orthorhombic HfSi2O6 [C222, No. 21] | PBE0@PBE | calculated bandgap energy 7.48 eV
trigonal PbEu3I8 [P3m1, No. 156] | DFT-HSE06 | calculated bandgap energy 2.22 eV
Li2CeLuF8 [I-4] | DFT-HSE06 | calculated bandgap energy 4.87 eV
rhombohedral ZnAlSbTe [R3m, No. 160] | DFT-HSE06 | calculated bandgap energy 2.00 eV
orthorhombic FrAgPaSe3 [Cmcm, No. 63] | DFT-HSE06 | calculated bandgap energy 2.62 eV
cubic magnesium fluorotitanate [Fm-3m, No. 225] | DFT-r2SCAN | calculated bandgap energy 5.14 eV
monoclinic K2ThNpTe4 [P2/m, No. 10] | DFT-HSE06 | calculated bandgap energy 0.00 eV
NaInSn2Br8 [P2/m] | DFT-HSE06 | calculated bandgap energy 2.14 eV
rhombohedral indium sulphide [R-3c, No. 167] | DFT-HSE06 | calculated bandgap energy 1.46 eV [observed: In2S3 (I41/amd): band gap 2.1 eV]
monoclinic Sr2InTaO6 [C2/m, No. 12] | GW (G0W0@r²SCAN) | calculated bandgap energy 6.31 eV [observed: Sr2InTaO6 (P21/c): band gap 3.84 eV (powder, diffuse reflectance)]
monoclinic Rb4Fe2O5 [C2/c, No. 15] | DFT-HSE06 | calculated bandgap energy 3.84 eV
CsYCdSe3 [Cmcm] | r²SCAN+rVV10 | calculated bandgap energy 2.66 eV [observed: optical gap 2.54 eV (for light along the 11.1 Å axis, at an unstated temperature, by optical absorption, on a single crystal)]
In5P2As3 [I-4m2], on the lattice of In5P2Sb3 | MGGAC | calculated bandgap energy 0.53 eV [observed: In5P2As3 (alloy, F-43m): band gap 0.79 eV (film, 77 K, photoluminescence)]
monoclinic yttrium selenide fluoride [C2/m, No. 12] | EV93 | calculated bandgap energy 2.05 eV
monoclinic V6AuGa [C2/m, No. 12] | DFT-r2SCAN | calculated bandgap energy 0.00 eV
tetragonal Nb4CuSn [I422, No. 97] | DFT-PBEsol | calculated bandgap energy 0.00 eV